Calculated properties

C₉H₇NaO₇ in P1̄, electrons as charge carriers; r²SCAN with spin–orbit coupling (remark: The electrons are so heavy that they may hop rather than move in bands, which the calculation assumes); maximum power factor per unit relaxation time (PF/τ) at 300 K 3.9 ×10¹⁰ W/(m K² s); maximum power factor per unit relaxation time (PF/τ) at 600 K 3.8 ×10¹⁰ W/(m K² s); maximum power factor per unit relaxation time (PF/τ) at 900 K 3.7 ×10¹⁰ W/(m K² s)
MnB₂S₄O₁₆ in P2₁/c; r²SCAN+U; shortest S–O distance 1.42 Å; shortest B–O distance 1.44 Å; shortest Mn–O distance 2.14 Å
C₃₆H₃₂O₄ in P1̄; rVV10; V/N 9.1 Å³ per atom; vs experiment: volume = 9.74 Å³/atom (293 K, diffraction)
Pnma Ba₃GeO(010) covered by Fm3̄m BaO(100); r²SCAN+rVV10; separation work 0.64 J/m²; minimum distance across the interface d_min 2.56 Å
Ti2NbAl9 in P-3m1; HSE06 (remark: doubtful: it includes the strain energy of another functional's geometry); ΔH_mix relative to TiAl₃ (Pm3̄m) and NbAl₃ (Pm3̄m) -4.606 meV atom⁻¹
Fe₂C (diiron carbide) in I4/mcm; LDA; density of states within about 0.2 eV of the Fermi energy 1.250 states/eV per atom; degree of spin polarisation around EF -6.22 %; largest atomic spin magnetic moment 1.257 μ_B
Ti5MnRu4 in P4/mmm; r²SCAN; ⟨q_Bader⟩(Ti) 1.38 e; ⟨q_Bader⟩(Mn) -1.03 e; ⟨q_Bader⟩(Ru) -1.47 e
Ba2MgPd2Al in Ibam; r²SCAN+rVV10; ε2^inter(3 eV) 6.1; ε2^inter(5 eV) 3.0
Hf₄ZnAlC₂ in P6̄m2; r²SCAN (remark: metallic, and in good metals electrons carry most of the heat); compressional wave velocity 4.90 km/s; shear-wave speed cs 2.84 km/s; Debye-averaged speed of sound 3.16 km/s; Debye temperature 370 K; κph,min 0.91 W/(m K)
La₃CuSiSe₇ in P6₃, F substituting for Se (FSe), 6c site at fractional coordinates (0.11, 0.58, 0.73), growth optimized for forming this defect; r²SCAN+rVV10 with HSE06 band edges; defect formation energy at mid-gap 1.24 eV
P-copper(I) tetrathiomolybdate; r²SCAN+rVV10; electron effective mass 1.20 mₑ
CuZnTi(PO₄)₃ in R3c; r²SCAN; E_hull 62 meV atom⁻¹; cohesive energy of the solid 5.22 eV/atom; calculated density 3.60 g/cm³